vdW-DF3-opt2 predicts that KBa(NH)(NH2) (P21/m) has a formation enthalpy of -0.51 eV per atom.
PBEsol predicts that SrTaF7 (P21/m, monoclinic) has a formation enthalpy of -3.54 eV per atom.
MS2 predicts that silver molybdate (Fd-3m, cubic) has a formation enthalpy of -1.11 eV per atom. Experimentally, it has a formation enthalpy of -840.6 kJ/mol (298.15 K).
optB88-vdW predicts that SnClI (Pnma, orthorhombic) has a formation enthalpy of -1.32 eV per atom.
r2SCAN+rVV10 gives MgCr2ZrTe5 (P3m1) a formation enthalpy of -0.72 eV per atom.
HSE06 gives CdZn3Se3Te (Imm2, orthorhombic) a formation enthalpy of -0.75 eV per atom.
AM05 predicts that MgLa4Zn (P4/mmm, tetragonal) has a formation enthalpy of -0.10 eV per atom.
rev-vdW-DF2 gives Ga2Al3B3P8 (P-6m2, hexagonal) a formation enthalpy of 0.17 eV per atom.
r2SCAN predicts that CaCoCrWSe6 (P1) has a formation enthalpy of -0.85 eV per atom.
r2SCAN gives Pt5Al3 (Cmmm, orthorhombic) a formation enthalpy of -0.95 eV per atom. In the lab, Pt5Al3 (Pbam) shows a formation enthalpy of -704 kJ/mol, or -0.9121 eV/atom (quoted from the de Boer and Pretorius compilations).
r2SCAN gives LaCdNpO6 (P-31c) a formation enthalpy of -2.66 eV per atom.
PET-OMat-S (machine-learned potential) gives Cs2ThI2Br4 (C2/m, monoclinic) a formation enthalpy of -1.86 eV per atom.